{"formula": "Sb4SeS2Te3", "sg": "Cm", "xc": "rSCAN", "remark": "doubtful: it includes the strain energy of another functional's geometry", "ΔH_mix relative to Sb4S3Te3 (Cm) and Sb4Se3Te3 (Cm) [meV/atom]": 9.299}
{"formula": "hexagonal delafossite ScCuO2", "xc": "AM05", "theoretical E_g (direct) [eV]": 2.458, "experimental value": "ScCuO2 (3-layer polytype, R-3m): optical gap = 3.88 eV (powder, UV-vis absorption spectra)"}
{"formula": "1T-SnSe2", "sg": "#164", "case": "ultrathin sheet, 5L", "xc": "PET-MAD-S 1.6+D3(BJ) (machine-learned potential)", "cleaving energy [J m⁻²]": 0.31}
{"formula": "Heusler TiCu2In", "sg": "Fm-3m", "xc": "DFT-LDA", "DOS within ~0.2 eV of E_F [states/eV per atom]": 0.473, "average electron speed at the Fermi level [10⁵ m/s]": 4.468, "modulus of rigidity (Hill average) [GPa]": 55.15, "Young's modulus (Voigt–Reuss–Hill average) [GPa]": 147.3, "C11 [GPa]": 180.9, "C12 [GPa]": 133.8}
{"formula": "Au", "case": "pressurized to 3 GPa", "xc": "vdW-DF-cx", "volume [Å3/atom]": 17.2, "experimental value": "Au (Fm-3m) at ambient pressure: volume = 16.96 Å³/atom (diffraction)"}
{"formula": "YSc2InN4", "sg": "R-3m", "case": "+1% biaxial strain in the (10-10) plane", "xc": "WC", "theoretical E_g (direct) [eV]": 1.458}
{"formula": "Nb2MnCo2Ga intermetallic", "sg": "#166", "xc": "r²SCAN", "total magnetic moment per atom [μB per atom]": 0.60}
{"formula": "Sc7P3 (scandium phosphide)", "sg": "#186", "xc": "r²SCAN", "maximum on-site magnetic moment [μB]": 0.15, "μ_0M [T]": 0.06, "Fermi-level spin polarization magnitude [%]": 28, "FM stabilisation energy against the most favourable competing order [meV per magnetic atom]": 15}